DFT results

r²SCAN gives SnTi<sub>2</sub>N (P6<sub>3</sub>/mmc, #194) a shortest Ti–N distance of 2.10 angstrom and a shortest Ti–Sn distance of 2.94 angstrom.
r2SCAN+rVV10 predicts that a film of boron arsenate (100) on Sr<sub>4</sub>P<sub>2</sub>O (001) has an interfacial work of separation of 1.23 J/m^2, a shortest interfacial contact distance of 1.68 angstrom and an interfacial dipole energy of 3.05 eV.
PBEsol predicts that c-boron phosphide (uniaxial strain ∥ [001]: -1.2%) has an average lattice thermal conductivity at 300 K of 518.0 W/mK, an in-plane (⊥ c) lattice thermal conductivity at 300 K of 520.4 W/mK, a c-axis lattice thermal conductivity at 300 K of 513.2 W/mK and an orientation-averaged phonon thermal conductivity at 300 K for isotopically pure material of 581.9 W/mK. As measured, unstrained BP (F-43m) has a thermal conductivity of 540 W/(m K) and a thermal conductivity of 350 W/(m K) (300 K).
r²SCAN predicts that Sn<sub>2</sub>AuAs (R-3m, #166) has a (ρλ)_max (worst transport axis) of 12.9 ×10⁻¹⁶ Ω m².
HSE06 + SOC predicts that CdAg<sub>2</sub>SiSe<sub>2</sub>S<sub>2</sub> (Fmm2, #42) has a Seebeck coefficient at zero doping and T = 900 K of -579 μV/K.
r2SCAN + SOC gives anti-Ruddlesden–Popper Ca<sub>4</sub>As<sub>2</sub>O (I4/mmm, #139) a Seebeck coefficient along a at zero doping and T = 900 K of -452 μV/K and an undoped c-axis Seebeck coefficient at 900 K of 144 μV/K.
r²SCAN gives Ca2IrAuN (P4/mmm) a reflectance (λ = 450 nm) of 53 %, a reflectance (λ = 550 nm) of 54 %, a reflectance (λ = 633 nm) of 56 % and a reflectance (λ = 650 nm) of 57 %.
r2SCAN+rVV10 predicts that C<sub>3</sub>H<sub>14</sub>AgClN<sub>6</sub>OS<sub>3</sub> (P-1, #2) has a shortest O–H distance of 0.98 angstrom, a shortest N–H distance of 1.01 angstrom, a shortest C–N distance of 1.32 angstrom, a shortest C–S distance of 1.71 angstrom, a shortest H–Cl distance of 2.26 angstrom and a shortest Ag–S distance of 2.51 angstrom.
r2SCAN+rVV10 predicts that GaCa<sub>6</sub>Sb<sub>2</sub> (P-62m, #189) (remark: metallic, and in good metals electrons carry most of the heat) has a ratio of bulk modulus to shear modulus of 1.84, a longitudinal acoustic velocity of 4.42 km s⁻¹, a shear wave velocity of 2.48 km s⁻¹, a mean sound speed of 2.76 km s⁻¹, a Debye characteristic temperature of 263 K and a minimum lattice thermal conductivity of 0.53 W/mK.
r2SCAN with HSE06 band edges gives a C atom occupying an O lattice site (C<sub>O</sub>) in CuLiO (I4/mmm, #139) a spectral width of the emission at T = 300 K (h⁺ capture, initial q = -1) of 0.27 eV.
r²SCAN gives ZnNi<sub>2</sub>La<sub>2</sub> (P4/mbm, #127) a real part of the relative permittivity at 633 nm of -5.7 and an optical dielectric constant (imaginary part, 633 nm) of 21.
r2SCAN+rVV10 gives C<sub>9</sub>H<sub>16</sub>N<sub>3</sub>O<sub>2</sub>P (P2<sub>1</sub>, #4) a bulk elastic modulus of 14 GPa.